At the HSE06 hybrid DFT level, Ca2GeI6 (space group P-31m) shows a calculated E_gap of 3.75 eV.

According to HSE06 hybrid DFT, molybdenum diphosphide (MoP2) (space group C2/m, No. 12) (+3% biaxial (001) strain at constant perpendicular cell length) has a calculated E_gap of 0.00 eV. As measured, unstrained MoP2 (orthorhombic Cmc21) has a band gap of 0 eV (metallic, no gap).